Calculated properties

[r²SCAN, quasi-harmonic to first order, at constant pressure, with the electrons' part, if any] Zr3Nb6Ge2C7 (R-3m): heat capacity at constant pressure at 300 K by r2SCAN = 364 J/(mol K)
[GGA-PBEsol] Au (Fm-3m), at 4.5 GPa: mean linear thermal expansion coefficient at 300 K = 12.04 10⁻⁶/K, mean Grüneisen parameter at 300 K = 2.960, heat capacity at constant pressure at 300 K = 25.41 J/(mol K), entropy at 298.15 K = 46.08 J/(mol K); vs experiment: Au (Fm-3m) at ambient pressure: linear thermal expansion coefficient = 14.2 10⁻⁶/K (at STP), Grüneisen parameter = 2.95 (295 K, thermodynamic definition), heat capacity = 25.4 J/(mol K) (bulk), standard entropy = 11.32 cal/(mol K) (298.16 K, calorimetry)